Calculated properties

DFT-r2SCAN gives iridium a phonon-limited resistivity at 300 K of 4.7 μΩ cm. Experimentally, Ir (Fm-3m) has a resistivity of 5.3 μΩ cm (298 K, near room temperature).
DFT-PBEsol predicts that LaCo2B2 (#139) has a phonon-limited resistivity at 300 K of 20.6 μΩ cm. In the lab, it shows a resistivity of 70 μΩ cm (polycrystal, 300 K, DC four-probe).
DFT-r2SCAN predicts that calcium (#194) has a phonon-limited resistivity at 300 K of 9.6 μΩ cm. Experiment gives Ca (FCC, Fm-3m) a resistivity of 3.4 μΩ cm (298 K).
DFT-PBEsol gives niobium monoboride (#63) (on the lattice of WB) a phonon-limited resistivity at 300 K of 6.2 μΩ cm. Experimentally, unstrained NbB (Cmcm) has a resistivity of 64.5 μΩ cm (293 K, compiled value from a 1956 measurement).
DFT-r2SCAN gives hcp Re (P63/mmc) (+2.4% biaxial strain in the (0001) plane) a phonon-limited resistivity at 300 K of 26.8 μΩ cm. Measurements on unstrained Re (hexagonal, P63/mmc) find a resistivity of 18.9 μΩ cm (273 K).
DFT-r2SCAN gives fluorite-type NbH2 (Fm-3m) a phonon-limited resistivity at 300 K of 13.2 μΩ cm.
DFT-r2SCAN gives trinickel silicide (#221) (remark: doubtful) a phonon-limited resistivity at 300 K of 37.5 μΩ cm. Measurements on it find a resistivity of 93 μΩ cm (293 K).
DFT-r2SCAN predicts that inverse perovskite Ca3SnN has a phonon-limited resistivity at 300 K of 53.2 μΩ cm.
DFT-PBEsol gives diplatinum silicide (#139) (-1.5% biaxial strain in the (001) plane) a phonon-limited resistivity at 300 K of 4.1 μΩ cm. Experiment gives Pt2Si (I4/mmm) a resistivity of 35.2 μΩ cm (film, 295 K, four-point probe).
DFT-PBEsol predicts that rock-salt ScP (Fm-3m) has a phonon-limited resistivity at 300 K of 12.3 μΩ cm.
DFT-r2SCAN gives Mo2SbP (P-6m2) (on the lattice of Mo2AsP) a phonon-limited resistivity at 300 K of 14.5 μΩ cm.
DFT-PBEsol gives cubic ReO3 (Pm-3m) (remark: doubtful) a phonon-limited resistivity at 300 K of 4.9 μΩ cm. When it is measured, the resistivity is 9.2 μΩ cm (295 K).
DFT-PBEsol predicts that AlB2-type scandium diboride (#191) (-1.6% biaxial strain in the (10-10) plane) has a phonon-limited resistivity at 300 K of 7.1 μΩ cm. Experimentally, unstrained ScB2 (P6/mmm) has a resistivity of 55 μΩ cm (293 K, approximate, read from a figure).
DFT-r2SCAN gives beta-brass (CuZn) (Pm-3m) a phonon-limited resistivity at 300 K of 4.0 μΩ cm. Experiment gives it a resistivity of 5 μΩ cm.
DFT-PBEsol predicts that zirconium disilicide (#70) has a phonon-limited resistivity at 300 K of 13.5 μΩ cm. Experiment gives ZrSi2 (phase not stated) a resistivity of 35 μΩ cm (single crystal, high-purity bulk).
DFT-r2SCAN predicts that Sn4As3 (#166) has a phonon-limited resistivity at 300 K of 22.1 μΩ cm. In experiments on it, the resistivity is 34 μΩ cm (single crystal, in the basal plane, 300 K, four-probe).